Computed values

compound & symmetry & theory & vibrational entropy at 298 K (HSE06) [J/(mol K)] & isochoric phonon heat capacity at 298 K (harmonic, HSE06 hybrid functional) [J/(mol K)] & ω_upper/ω_lower of the lowest phonon gap (HSE06, 1 if none) & maximum HSE06 phonon frequency at Γ (no NAC) [cm^-1] & frequency of the most unstable phonon mode in HSE06 (negative, or 0 if all modes are stable) [cm^-1] & lowest zone-center optical phonon frequency (HSE06, imaginary shown as negative) [cm^-1] & measured \\
\hline
ordered ZnSe₀.₅S₀.₅ & P4̄m2, #115 & harmonic phonons in HSE06 (as a correction to r2SCAN's) & 65.6 & 46.2 & 1.1 & 282 & 0 & 83 & - \\
VBO₄ & P2/c, #13 & harmonic phonons in HSE06 (as a correction to r2SCAN's) & 87.6 & 90.0 & 1.36 & 1168 & 0 & 44 & - \\
Sr₆ScGa(BO₃)₆ & R3̄, #148 & harmonic phonons in HSE06 (as a correction to r2SCAN's) & 582 & 538 & 1.02 & 1343 & 0 & 98 & - \\
Li4TaNb3O12 & R3 & harmonic phonons in HSE06 (as a correction to r2SCAN's) & 350 & 376 & 1.12 & 920 & 0 & 126 & - \\
CdSnAsP & I212121 & harmonic phonons in HSE06 (as a correction to r2SCAN's) & 142.4 & 92.8 & 1.09 & 332 & 0 & 55 & - \\
double perovskite barium manganese tungstate (Ba2MnWO6) & Fm3̄m, #225 & harmonic phonons in HSE06 (as a correction to r2SCAN's, with PBEsol+U's Born charges) & 252 & 204 & 1.05 & 836 & 0 & 84 & highest zone-centre phonon = 810 cm⁻¹ (powder, Raman) \\
Ca₄Ta₂O₉ & P3̄c1, #165 & harmonic phonons in HSE06 (as a correction to r2SCAN's) & 294 & 291 & 1 & 788 & 0 & 65 & - \\
CaLaCrVO6 & Pc & harmonic phonons in HSE06 (with PBEsol+U's Born charges) & 189 & 193 & 1.06 & 789 & 0 & 93 & - \\
MgTeO₄ & P2/c, #13 & harmonic phonons in HSE06 (as a correction to r2SCAN's) & 91.2 & 105.0 & 1.06 & 838 & 0 & 165 & - \\
Al₂Si₂O₇ & C2/c, #15 & harmonic phonons in HSE06 (as a correction to r2SCAN's) & 132 & 165 & 1.05 & 1135 & 0 & 131 & Al2Si2O7 (metakaolinite): standard entropy = 32.8 cal/(mol K) (298 K) \\